## BaFeO4 (Pnma, 24 atoms per cell, diffraction)
Experimental results
cell volume V: 361.9 Å³, or 15.08 Å³ per atom

## SrTiO3 (cubic perovskite, Pm-3m, 5 atoms per cell)
Experimental results
cell volume V: 59.5 Å³, or 11.90 Å³ per atom

## Zr3Ga2 (U3Si2 type, P4/mbm, Z = 2)
Experimental results
cell volume V: 199.4 Å³, or 19.94 Å³ per atom

## CeCu2Si2 (ThCr2Si2 type, I4/mmm, 10 atoms per cell, powder, 300 K, X-ray diffraction)
Experimental results
cell volume V: 166.8 Å³, or 16.68 Å³ per atom

## AgHg2PO4 (Pbam, Z = 4, diffraction)
Experimental results
cell volume V: 490.5 Å³, or 15.33 Å³ per atom

## Cs2NaVCl6 (Fm-3m, 40 atoms per cell)
Experimental results
cell volume V: 1109 Å³, or 27.72 Å³ per atom

## CuBiSO (P4/nmm, Z = 2, 293 K, neutron powder diffraction)
Experimental results
cell volume V: 128.2 Å³, or 16.02 Å³ per atom

## USb (Fm-3m, 8 atoms per cell, 300 K)
Experimental results
cell volume V: 237.3 Å³, or 29.66 Å³ per atom

## Rb2O3 (Pu2C3 type, I-43d, Z = 8)
Experimental results
cell volume V: 809.6 Å³, or 20.24 Å³ per atom

## CoSe (freboldite, P63/mmc, Z = 2)
Experimental results
cell volume V: 60.56 Å³, or 15.14 Å³ per atom

## Sr6Co5O15 (R32, hexagonal axes, Z = 3)
Experimental results
cell volume V: 969.6 Å³, or 12.43 Å³ per atom

## ZnSiP2 (chalcopyrite, I-42d, Z = 4, single crystal X-ray diffraction)
Experimental results
cell volume V: 304.6 Å³, or 19.04 Å³ per atom